DFT results

Br4HgNa2 [Cmmm, #65], neutral vacancy on the Br sublattice (V_Br) (4-fold site), supercell of 28 atoms
functional: HSE06
theoretical widest gap near the Fermi level: 2.561 eV
theoretical gap between filled and empty levels: 0.000 eV

AlBN2 [Imm2, #44]
functional: LDA
theoretical widest gap near the Fermi level: 2.269 eV
theoretical gap between filled and empty levels: 2.269 eV

C2CsCu [P42/mmc, #131], neutral vacancy on the Cu sublattice (V_Cu), supercell of 32 atoms
functional: LDA
remark: doubtful: the moment doesn't fit the electron count, so bands are partly filled on this k-mesh
theoretical widest gap near the Fermi level: 1.748 eV
theoretical gap between filled and empty levels: 0.000 eV

AcCuTeO6 [P312], neutral O vacancy, 27-atom cell
functional: PBEsol
remark: doubtful
theoretical widest gap near the Fermi level: 0.740 eV

Al5Ga2N7 [Imm2, #44], C substitutional on N (C_N) (site 2 of 4), dopant: C, 7.14%
functional: HISS
remark: doubtful
theoretical widest gap near the Fermi level: 2.079 eV

Zn3V2O8 [Cmce], Fe substituting for Zn (site 1 of 2), 1 in 6
functional: LDA+U
theoretical widest gap near the Fermi level: 1.413 eV
theoretical gap between filled and empty levels: 1.413 eV
measured: undoped Zn3V2O8 (Cmce): band gap = 2.96 eV (powder, UV-vis absorption edge with integrating sphere)

Cd2S2TeZn [P3m1, #156]
functional: mTASK
theoretical widest gap near the Fermi level: 1.953 eV
theoretical gap between filled and empty levels: 1.953 eV

hexagonal gallium(III) sulfide, Au substitutional on Ga (Au_Ga) (site 1 of 2), 1/12 substitution
functional: r²SCAN
theoretical widest gap near the Fermi level: 1.449 eV
theoretical gap between filled and empty levels: 1.449 eV
measured: undoped Ga2S3 (α): optical gap = 3.42 eV (77 K)

magnesium orthovanadate (Mg3V2O8) [Cmce, #64], Na substitutional on Mg (Na_Mg) (site 2 of 2), 1/6 substitution
functional: HSE06
theoretical widest gap near the Fermi level: 4.052 eV
theoretical gap between filled and empty levels: 0.167 eV
net spin moment of the cell: 1 μB
largest spin moment on one atom: 0.301 μB
measured: undoped Mg3V2O8 (Cmce): optical gap = 3.85 eV (fundamental absorption boundary, optical absorption)

Cd2O5Zn3 [R-3m, #166]
functional: r²SCAN
theoretical widest gap near the Fermi level: 0.707 eV
theoretical gap between filled and empty levels: 0.707 eV
measured: Cd0.4Zn0.6O (alloy, wurtzite, P63mc): optical gap = 2.95 eV (direct, electrodeposited polycrystalline film, optical transmission)

CsAgPbF6 [P312], neutral Li interstitial, 27-atom cell
functional: DD-r2SCANH
theoretical widest gap near the Fermi level: 3.997 eV
theoretical gap between filled and empty levels: 3.997 eV
net spin moment of the cell: 1 μB
largest spin moment on one atom: 0.265 μB

As3Ga8P5 [P3m1, #156], Ge substitutional on Ga (Ge_Ga) (site 2 of 8), 1/24 substitution
functional: OFR2
theoretical widest gap near the Fermi level: 0.555 eV
theoretical gap between filled and empty levels: 0.000 eV

wolframite-type magnesium molybdate
functional: B3LYP
theoretical widest gap near the Fermi level: 4.250 eV
theoretical gap between filled and empty levels: 4.250 eV
measured: MgMoO4 (C2/m): band gap = 4.97 eV (single crystal, optical absorption edge)

AlAs4Ga2In [I-42m, #121], Ge substitutional on Ga (Ge_Ga), 1/10 substitution
functional: PBEsol
theoretical widest gap near the Fermi level: 0.296 eV
theoretical gap between filled and empty levels: 0.000 eV

CsGdS2 [R-3m, #166], neutral native Gd interstitial (Gd_i), supercell of 28 atoms
functional: HISS
theoretical widest gap near the Fermi level: 2.734 eV
theoretical gap between filled and empty levels: 0.202 eV
net spin moment of the cell: 59 μB
largest spin moment on one atom: 7.564 μB

CaCl2I2Rb2 [I4/mmm, #139], neutral vacancy on the Cl sublattice (V_Cl), supercell of 35 atoms
functional: evGW@r2SCAN
theoretical widest gap near the Fermi level: 3.499 eV
theoretical gap between filled and empty levels: 3.092 eV